| formula | unit cell volume, experimental |
|---|---|
| Zn (hcp, P63/mmc, 2 atoms per cell) | 30.42 Å³, or 15.21 Å³ per atom |
| C9H20N4 (Cmc21, 132 atoms per cell, 200 K, diffraction) | 1079 Å³, or 8.17 Å³ per atom |
| FeSe (P4/nmm, Z = 2, powder X-ray diffraction) | 78.5 Å³, or 19.62 Å³ per atom |
| CoPt3 (cP4, Pm-3m, 4 atoms per cell) | 56.18 Å³, or 14.05 Å³ per atom |